Compound & Space group & System & Method & Remark & Result & experiment \\
\hline
wurtzite AlN & P6$_{3}$mc, hexagonal & shear strain of +3.38% between the [0001] and [11-20] directions & DFT (PBEsol) & without LO-TO splitting & highest zone-center phonon frequency 716 cm⁻¹ & AlN (F-43m): highest zone-centre phonon = 646 cm⁻¹ (film, infrared spectroscopic ellipsometry) \\
Sr4SeTe3 & Cmmm & - & PET-OMat-S (machine-learned potential) & - & lowest optical phonon at the zone centre (negative if imaginary) 49.75 cm⁻¹ & - \\